First-principles data

Task: estimate the r²SCAN shifted to the HSE06 gap result for SrAg2Se2 (space group R-3m).
Answer: RI (long-wavelength limit) 2.80, clamped-ion dielectric permittivity ε(∞) 7.83, index of refraction at 589 nm 2.81, birefringence in the long-wavelength limit 0.091, double refraction for 589 nm light 0.145 and threshold energy for direct absorption of 1 per micrometer 0.85 eV

Task: estimate the r²SCAN+U result for Li6Ni2O7 (space group P-1).
Answer: energy above hull (E_hull) 60 meV atom⁻¹ and ρ_calc 3.59 g/cm^3

Q: What does r²SCAN+rVV10 shifted to the HSE06 gap give for hexagonal P4O10 (space group R3c)?
A: The threshold energy for direct absorption of 1 per micrometer is 8.08 eV, the calculated absorption edge offset above Eg is 0.37 eV, the threshold energy for direct absorption of 10 per micrometer is 8.80 eV, the direct absorption coefficient at 589 nm is 0.00 per μm and the limiting efficiency of a 0.5-micrometre-thick solar cell based on the direct absorption spectrum is 0.0 %.

Task: estimate the r2SCAN meta-GGA result for ScZnSi (space group Pnma).
Answer: lightness in the CIE L*a*b* color space 75, CIELAB a* (+ red, − green) 1, b* 2 and colour coordinate C* (CIELAB) 2

Q: What does HSE06 + spin-orbit coupling give for HgZnSe2 (space group P-4m2)?
A: The intrinsic σ/τ along the a axis at 600 K is 0.0013 ×10¹⁸ per Ω m s, the intrinsic σ/τ along the a axis at 900 K is 0.033 ×10¹⁸ per Ω m s, the conductivity-to-relaxation-time ratio (undoped, c direction, 600 K) is 0.0010 ×10¹⁸ per Ω m s and the conductivity-to-relaxation-time ratio (undoped, c direction, 900 K) is 0.027 ×10¹⁸ per Ω m s.

Task: estimate the r2SCAN meta-GGA result for Hf2MoIr (space group Fm-3m).
Answer: n(Hf 5d) per atom summed over filled states 3.0, EF-referenced center of mass of the occupied Hf 5d partial DOS -2.24 eV, n(Mo 4d) per atom summed over filled states 5.6, EF-referenced center of mass of the occupied Mo 4d partial DOS -1.27 eV, n(Ir 5d) per atom summed over filled states 7.9 and EF-referenced center of mass of the occupied Ir 5d partial DOS -3.14 eV

Q: What does r²SCAN+rVV10 give for P6/mmm NbB2(0001) on P4/nmm SnO(001) (remark: this method failed a lab check: work of separation)?
A: The work of interfacial separation is 1.85 J/m2.

Q: What does r2SCAN meta-GGA give for Bi2Ge2O7 (space group C2/m)?
A: The electron–LO-phonon coupling constant αe is 2.20, the polaron binding energy for electrons is 119 meV, the m*_pol (electron) is 0.81 m_e, the Frohlich coupling strength for holes is 3.47, the polaron binding energy for holes is 190 meV and the m_pol (holes) is 2.9 m_e.

Task: estimate the r²SCAN+rVV10 with HSE06 band edges result for interstitial Sc (Sc_i) in BaSc2Te4 (space group Pnma) (remark: further charges may be stable).
Answer: (2+/3+) defect level above the top of the valence band 0.32 eV, (2+/3+) defect level below the bottom of the conduction band 0.72 eV, (+/2+) defect level above the top of the valence band 0.85 eV and (+/2+) defect level below the bottom of the conduction band 0.19 eV

Q: What does r2SCAN meta-GGA give for Fe4Rh15Ir (space group P4/mmm)?
A: The Bader partial charge averaged over Fe sites is 0.78 e, the Bader partial charge averaged over Rh sites is -0.20 e and the Bader partial charge averaged over Ir sites is -0.13 e.

Q: What does r2SCAN meta-GGA give for CaTi4(AsO4)6 (space group R-3)?
A: The C15 is 1.1 GPa.

Q: What does r²SCAN with HSE06 band edges give for Si on Be's site in BeSiP2 (space group I-42d) (remark: further charges may be stable)?
A: The number of unpaired electrons per defect of charge +2 is 0.00 and the number of unpaired electrons per defect of charge +1 is 1.

Q: What does r2SCAN meta-GGA give for CsTaI3 (space group P63/mmc)?
A: The ρ_calc is 5.912 g/cm^3, the ⟨dNN⟩ is 3.091 Å, the length of lattice vector a is 8.886 Å, the length of lattice vector c is 5.705 Å and the average distance from the I site to its 2 nearest neighbors is 2.917 Å.

Q: What does PBE0 give for the S–Li complex (S_O–Li_i) in monoclinic Ga2O3 (remark: S_O–Li_i(+5) may not be converged)?
A: The (3+/5+) defect level above the top of the valence band is 1.28 eV.

Task: estimate the r2SCAN meta-GGA result for Ba3HfSn12O16 (space group Pm).
Answer: net spin moment 0.00 μ_B/atom

Q: What does rev-vdW-DF2 give for PbClI (space group P3m1)?
A: The average volume per atom is 36.3 Å³/atom.

Q: What does r²SCAN + spin-orbit coupling give for Fe2PdPt8 (space group C2/m)?
A: The theoretical (BH)_max is 92 kJ/m³ and the spin-only saturation magnetization μ₀M_s is 0.68 T.

Q: What does r²SCAN+U give for LiMo2O3(PO4)2 (space group P21/m)?
A: The opposite-spin valence band edge below the VBM is 0.01 eV and the CBM offset between the two spin channels is 0.01 eV.

Q: What does HSE06, corrected for spin-orbit coupling give for RbAuCl4 (space group C2/c)?
A: The calculated min. direct gap is 3.37 eV.

Task: estimate the r2SCAN meta-GGA result for Sc6TeO12 (space group R-3).
Answer: strongest IR peak position 370 cm-1, infrared intensity IIR of the strongest IR-active phonon 3438 km/mol, total integrated IR intensity 19441 km/mol and ωLO,max 767 cm-1

Q: What does r²SCAN+rVV10 give for SrCdBiF (space group P4/nmm)?
A: The energy above hull (E_hull) is 12 meV atom⁻¹, the cohesion energy is 3.57 eV atom⁻¹, the ρ_calc is 7.37 g/cm^3 and the formation energy with SOC is -1.885 eV atom⁻¹.

Q: What does N12 give for ZrTiNi2Si2 (space group P-4m2) (on the lattice of ZrTiPt2Si2)?
A: The elastic stiffness coefficient c13 is 39.83 GPa, the elastic stiffness coefficient c33 is 150.9 GPa, the elastic stiffness coefficient c44 is 63.36 GPa, the Hill-averaged Poisson ratio is 0.187, the aggregate compressional wave velocity VP is 5.642 km s⁻¹ and the polycrystalline shear wave velocity is 3.500 km s⁻¹.

Task: estimate the WC result for BaSrCaB2O6 (space group Cm) (remark: doubtful: it includes the strain energy of another functional's geometry).
Answer: Ba2CaB2O6–Sr2CaB2O6 mixing energy (C2/m endmembers as reference) 10.23 meV atom⁻¹

Q: What does HSE06+D3 give for trigonal Se (space group P3121) (+1.5% uniaxial strain along [1-100]) (remark: without LO-TO splitting)?
A: The highest Γ-point phonon frequency is 266 cm-1.
In the lab, unstrained Se (trigonal, P3121) shows a highest zone-centre phonon of 233 cm⁻¹ (vibrational spectroscopy).

Q: What does r²SCAN+rVV10 give for Cs4AuH3 (space group Pmmm)?
A: The me* (DOS) is 0.45 m_e, the electron effective density of states (Nc) at room temperature is 7.5e+18 cm^-3, the ΔE to next CB is 0.45 eV, the valence-band hole effective mass is 0.95 m_e, the DOS effective mass m*_DOS (holes) is 1.1 m_e and the effective density of states in the valence band at room temperature is 3e+19 cm^-3.

Q: What does r2SCAN meta-GGA give for Mg3ZnO4 (space group Cm) (remark: signs depend on the cell's orientation)?
A: The piezoelectric stress constant (e31) is -0.87 C/m², the piezoelectric stress constant (e32) is 0.34 C/m², the piezoelectric stress constant (e33) is 0.36 C/m² and the piezoelectric stress constant (e35) is -0.30 C/m².

Task: estimate the r²SCAN+rVV10 result for C7H12O4 (space group C2).
Answer: CBM effective mass 9.70 m_e

Task: estimate the r²SCAN with HSE06 band edges result for Mn on Ge's site in Ge(SeO3)2 (space group Pa-3) (in the growth that favours it most) (remark: further charges may be stable).
Answer: formation energy at the VBM for charge state -1 3.51 eV and formation energy at the VBM for charge state -2 8.03 eV

Q: What does r2SCAN meta-GGA give for Ca2Ni9Ga (space group Cmmm)?
A: The C11 is 212 GPa, the C12 is 83.3 GPa, the C13 is 97.0 GPa, the C22 is 210 GPa, the C23 is 88.2 GPa and the C33 is 278 GPa.

Task: estimate the r²SCAN+rVV10 result for LaSnSb (space group Cmcm).
Answer: width of the energy range where the principal components of Re ε differ in sign 0.00 eV and average interband ε₂ between 800 and 2500 nm 44

Task: estimate the r2SCAN meta-GGA result for Cu2CdSiTeSe3 (space group Cm).
Answer: hole effective mass along b 0.46 m_e, mh at 20° to the (001) plane normal 0.70 m_e and effective hole mass along a direction 20° from the a axis 1.6 m_e

Task: estimate the r2SCAN meta-GGA result for Ta3PtN (space group Pm-3m) (on the lattice of V3PtN).
Answer: lowest optical phonon frequency at Γ (imaginary shown as negative) 155.6 cm-1